| Crystal | Space group | System | Theory | Remark | Result | experiment |
|---|---|---|---|---|---|---|
| C8H4Br3N | P2_1/c, no. 14 | - | r2SCAN+rVV10 | - | C 2p electron count per atom (filled states) 2.7; mean energy of the filled carbon 2p states measured from the valence band edge -5.35 eV; H 1s electron count per atom (filled states) 0.6; mean energy of the filled hydrogen 1s states measured from the valence band edge -7.10 eV; N 2p electron count per atom (filled states) 3.5; mean energy of the filled nitrogen 2p states measured from the valence band edge -6.44 eV | - |
| C6H4N2O7U | C2, no. 5 | - | r2SCAN+rVV10 | - | total magnetic moment per atom 0.00 μB per atom | - |
| ordered KZnSb0.5As0.5 | P-6m2, no. 187 | - | r2SCAN+rVV10 | - | mean Bader atomic volume of potassium 22.1 Å^3; mean Bader atomic volume of zinc 21.6 Å^3; mean Bader atomic volume of antimony 43.0 Å^3; mean Bader atomic volume of arsenic 38.6 Å^3 | - |
| Ba2Ga3Sr2 | C2/m, no. 12 | - | r²SCAN | - | hyperbolic spectral bandwidth Δ(ħω) 0.00 eV; average interband ε₂ between 800 and 2500 nm 30 | - |
| CrMo3Ru2 | R-3m, no. 166 | biaxial ε∥ = -1.2%, (11-20) plane | HSE | without LO-TO splitting | highest Γ-point phonon frequency 407 cm^-1 | - |
| AcO6RhSn | P-31c, no. 163 | - | r²SCAN | - | mean Bader charge on rhodium atoms 1.85 e; mean Bader charge on actinium atoms 2.42 e; mean Bader charge on tin atoms 2.54 e; mean Bader charge on oxygen atoms -1.14 e | - |
| SRO327 | Ccce, no. 68 | neutral Ru vacancy, Ru-rich limit | r²SCAN | - | formation enthalpy 1.40 eV | - |
| 3C-carborundum | F-43m, no. 216 | - | r²SCAN | without LO-TO splitting | highest Γ-point phonon frequency 799 cm^-1 | highest zone-centre phonon = 797.5 cm⁻¹ (3C (zinc blende), 292 K, FTIR reflectance) |
| Dy3HfRb3Se8 | R-3m, no. 166 | - | HSE | 4f levels left out | calculated energy band gap 2.29 eV | - |
| B4Eu2Rh4Ru | Fmmm, no. 69 | - | r²SCAN | - | enthalpy of formation -0.65 eV per atom | - |
| N3Sc2Zr(011) slab | Immm, no. 71 | top layer N, then Zr | r²SCAN | - | WF 4.16 eV | - |
| beta-beryllium monoxide | - | O vacancy | r2SCAN with HSE06 band edges | further charges may be stable | E_ZPL (electron capture, initial charge +1) 5.04 eV; Franck-Condon shift dFC for capture of an electron by a center of charge +1 1.74 eV; average phonon energy ⟨ħω⟩ for electron trapping at a defect of charge +1 92 meV; lower bound to the Huang-Rhys S factor for electron capture at a centre in charge state +1 18.8; classical electron capture barrier for charge state +1 1.57 eV; emission peak energy for radiative electron capture in charge state +1 3.31 eV | - |